A15 Zr$_{3}$Au by PBEsol + spin-orbit coupling => λ$_{ep}$ 0.64, share of the total EPC constant due to the three lowest-frequency phonon branches 11 %, superconducting transition temperature 3.2 K, anisotropic T$_{c}$ 3.4 K, Tc (McMillan) 3.4 K, critical temperature T$_{c}$ estimated with the Allen–Dynes equation 3.5 K; vs experiment: superconducting temperature 0.92 K
intermetallic Hf$_{2}$RuPdBi$_{2}$ [I$\bar{4}$2d], H$_{i}$ by r2SCAN with HSE06 band edges => transition level ε(0/+1) measured from the VBM 0.55 eV, donor ionization energy (0/+1) 0.00 eV